First-principles data

orthorhombic VPd$_5$Cu$_2$ intermetallic in Pbam; r²SCAN; states at the Fermi level per eV per atom of its element (V 3d): 1.83; states at the Fermi level per eV per atom of its element (Pd 4d): 0.34; states at the Fermi level per eV per atom of its element (Cu 3d): 0.13
monoclinic Ag$_3$GeF$_9$ in C2/c; r²SCAN; electron mass (at 2° from c): 3.5 m_e; electron mass (along b): 11 m_e; electron mass (at 2° from the normal to the bc plane): 38 m_e
AgCuIn2Sn2S8 in C2221; HSE06; computed band gap: 1.77 eV
tetragonal Zn$_2$SiO$_4$ in I$\bar{4}$2m, at 6 GPa; PET-OMat-S+D3(BJ) (machine-learned potential); volume: 11.9 Å³/atom [experimental value: Zn2SiO4 (R-3) at ambient pressure: volume = 12.42 Å³/atom (diffraction)]
tetragonal thallium chloride TlCl$_2$ in I4$_1$/a; HSE06; electronic permittivity: 3.57; refractive index: 1.89; birefringence: 0.014; reflectance below the gap: 0.095; electronic polarisability: 10.1 Å³ per formula unit
orthorhombic La$_2$ZrSn$_2$ intermetallic in Immm; PBEsol; formation energy: -0.61 eV/atom
orthorhombic Sr$_3$GeH$_2$ in Cmcm; r2SCAN+rVV10 shifted to the HSE06 gap; computed onset above band gap: 0.13 eV; onset of direct absorption at 10 per μm: 1.51 eV; direct absorption at 589 nm: 54 per μm; efficiency of an ideal solar cell 0.5 μm thick by direct absorption: 22.5 %
triclinic LiAl(PO$_4$)(OH) in P$\bar{1}$; r²SCAN; cohesive energy: 5.34 eV per atom
rhombohedral zirconium nitride Zr$_3$N$_4$ in R$\bar{3}$m; vdW-DF-cx; volume: 12.2 Å³/atom [experimental value: Zr3N4 (I-43d): volume = 10.94 Å³/atom (diffraction)]
GaAl3P2Sb2 in Amm2, -1% uniaxial strain along [001]; PBEsol; computed band gap: 0.42 eV
tetragonal ordered PbSnS$_{0.5}$Se$_{1.5}$ in P4mm; PBEsol; lowest optical phonon at the zone centre (negative if imaginary): 24.70 cm⁻¹
trigonal ordered Mg$_{0.125}$Zn$_{0.875}$O in P3m1; r²SCAN; mean phonon frequency (Mg): 357 cm-1; mean phonon frequency (Zn): 185 cm-1; mean phonon frequency (O): 451 cm-1
monoclinic titanium tin oxide TiSnO$_3$ in P2$_1$/m; r2SCAN+rVV10 and r2SCAN; strongest infrared line: 657 cm-1; strongest infrared line's intensity: 1477 km/mol; total infrared intensity: 6699 km/mol; highest polar longitudinal frequency: 851 cm-1
orthorhombic neodymium aluminum sulfide Nd$_3$AlS$_6$ in Cmc2$_1$; r2SCAN+rVV10; distance to the next valence band: 0.01 eV
hexagonal ordered BaPdSb$_{0.5}$As$_{0.5}$ in P$\bar{6}$m2; r2SCAN+rVV10; unscreened plasma energy of free electrons: 4.17 eV; least unscreened plasma energy over polarisations: 0.72 eV; lowest plasmon: 2.92 eV; width of clear window above plasmon: 0.00 eV; sunlight absorbed by an opaque piece: 51 %
Li5WBr8 in Cmmm, no. 65; HSE06; computed least direct gap: 3.35 eV
orthorhombic RuRh intermetallic in Pmma, (011) slab; r²SCAN; work function: 4.94 eV
monoclinic cadmium hafnium tin oxide Cd$_4$HfSnO$_8$ in P2/m; r²SCAN; computed widest gap near the Fermi level: 1.557 eV; computed gap between filled and empty levels: 1.557 eV
hexagonal ZrMn$_6$GaSn$_5$ intermetallic in P$\bar{6}$m2; r²SCAN; formation energy: -0.16 eV/atom
Cu2CdPbS2Se2 in Fmm2; HISS+SOC (remark: doubtful); computed band gap: 0.65 eV
monoclinic Ca$_3$LaIr intermetallic in C2/m; r²SCAN; shear modulus: 14.1 GPa; Young's modulus: 36.2 GPa; Poisson ratio: 0.28; density: 4.31 g/cm³; hydrostatic bulk modulus: 27.3 GPa; universal anisotropy index: 0.45
orthorhombic BiCr$_2$SbO$_8$ in Cmmm; r2SCAN+U; quadrupole coupling size (Cr): 6.74 MHz; highest NQR line (Cr): 3.37 MHz; field gradient Vzz (Sb): -7.20 ×10²¹ V/m²; field gradient's asymmetry (Sb): 0.94; quadrupole coupling size (Sb): 94.5 MHz; highest NQR line (Sb): 25.2 MHz
hexagonal iron gallium silicide Fe$_3$GaSi$_2$ in P6/mmm, (0001) biaxial strain, ε = +0.8%; r²SCAN; strain normal to the (0001) plane: -0.354 %
monoclinic NaSm$_3$Ti$_2$Sb$_2$O$_{14}$ in C2/m; HSE06 (remark: 4f levels left out); computed band gap: 4.05 eV
cubic manganese copper sulfide Mn$_4$CuS$_8$ in F$\bar{4}$3m, (001) slab, slab thickness = 9.2 Å; WC (remark: not the ground state); work function: 5.34 eV
trigonal cesium mercury scandium fluoride CsHgScF$_6$ in P312; r2SCAN shifted to the HSE06 gap; refractive index at 589 nm (across c): 1.49; refractive index at 589 nm (along c): 1.46
Mg2ScPd3 in P4/mmm; r²SCAN; lowest optical phonon at the zone centre (negative if imaginary): 86.85 cm⁻¹
trigonal ordered In$_{0.5}$Al$_{0.5}$N in P3m1, +0.5% [0001] uniaxial strain; HSE06@PBE; computed band gap: 2.01 eV [experimental value: In0.5Al0.5N (alloy, wurtzite, P63mc): optical gap = 2.56 eV (film, sputtered on sapphire, degenerate n-type 10^20-10^21 cm-3, Burstein-Moss shifted)]
orthorhombic calcium bismuth telluride Ca$_3$BiTe in Cmce; r2SCAN+rVV10; hole mass (along b): 0.69 m_e; hole mass (along a): 0.89 m_e; hole mass (along c): 1.1 m_e
trigonal barium aluminum carbide BaAl$_2$C$_2$ in P$\bar{3}$m1; PBEsol (remark: without LO-TO splitting); highest zone-center phonon: 540 cm-1
Mo2SSe2Te in Pm, +2% biaxial strain in the (001) plane, other dimensions held; rVV10; energy relative to the unstrained cell: 10.26 meV/atom; mean in-plane stress, positive in tension: 3.590 GPa
Ba2FeS3 in Pnma, at 300 K; r2SCAN+rVV10; lattice thermal conductivity within one 100 nm grain (a): 1.6 W/(m K); lattice thermal conductivity within one 100 nm grain (b): 2.4 W/(m K); lattice thermal conductivity within one 100 nm grain (c): 1.4 W/(m K)